Calculated properties

crystal & symmetry & system & theory & remark & result & measured \\
\hline
LiNdGe & P-62m & - & DFT-r2SCAN & metallic, and in good metals electrons carry most of the heat & bulk-to-shear modulus ratio 1.38; longitudinal acoustic velocity 4.55 km s⁻¹; sound velocity vT (shear mode) 2.76 km s⁻¹; average sound speed v_avg 3.05 km s⁻¹; Debye temperature 322 K; κph,min 0.70 W m⁻¹ K⁻¹ & - \\
cubic BaSrCaSeO6 & F-43m, #216 & - & DFT-r2SCAN & - & static dielectric constant ε0 18.6 & - \\
triclinic C10H14O4Pt & P-1, #2 & -1.6% (001) biaxial strain & HSE06+D3 & - & unit-cell parameter a 5.695 angstrom; b-axis lattice constant 6.775 angstrom; unit-cell parameter c 7.929 angstrom; theoretical density 2.464 g/cm^3; average nearest-neighbor distance 1.171 angstrom; shortest Pt–X distance (X in the first shell) 1.978 angstrom & C10H14O4Pt (P-1): a = 5.724, b = 7.075, c = 7.942 Å (single crystal, 200 K, single-crystal X-ray diffraction, on the paper's own axes) \\
tetragonal lithium hexafluoroplatinate(IV) & P42/mnm, #136 & - & DFT-r2SCAN & - & EFG tensor eigenvalue Vzz for Li 0.028 ×10²¹ V/m²; quadrupole asymmetry parameter for lithium 0.75; Li NQCC (absolute value) 0.027 MHz; Li NQR frequency ν_NQR (highest line) 0.015 MHz & - \\